formula, symmetry, system, method, result, observed
trirutile Bi2MgO6, -, -, SOGGA, computed smallest direct gap 0.385 eV, "optical gap = 1.8 eV (at an unstated temperature, on a degenerate n-type polycrystal)"
Tl2BeSiTe4, -, "(100) slab, about 8 Å thick (on the ordered crystal's own axes)", HSE, computed smallest direct gap 1.173 eV, -
ordered Ga1.5Al1.5P2Bi, Pmm2, on the lattice of Ga3Al3P4Sb2, GGA-PBEsol, computed smallest direct gap 0.206 eV, -
ordered In0.4Al0.6N, R3m, at 10 GPa, GW (G0W0@HSE06), computed smallest direct gap 2.687 eV, -
TeSeO6, R-3, -, DFT-LDA, computed smallest direct gap 1.298 eV, -
CdZn3SSe3, Cm, -, r2SCAN50+SOC, computed smallest direct gap 4.652 eV, -
RbBiSeTe, R3m, on the lattice of RbBiSTe, GGA-PBEsol, computed smallest direct gap 1.378 eV, -
orthorhombic CaZrO3, Pnma, at 4 GPa, DD-r2SCANH, computed smallest direct gap 6.541 eV, -
CsGeTeS2, P1, -, HSE, computed smallest direct gap 2.200 eV, -
NbAlO4, Pnc2, +1.6% uniaxial strain along [100], HSE, "computed smallest direct gap 4.967 eV; energy relative to the unstrained cell 2.675 meV/atom; uniaxial stress, positive in tension 5.358 GPa", -
RbKSb2S4, C2, -, r2SCANh+SOC, computed smallest direct gap 2.448 eV, -
ordered Mg0.5Zn0.5O, Pmmn, "(100) surface, 4.5 Å film", HSE, computed smallest direct gap 1.189 eV, "Mg0.5Zn0.5O (alloy, P63mc): band gap = 4.5 eV (film)"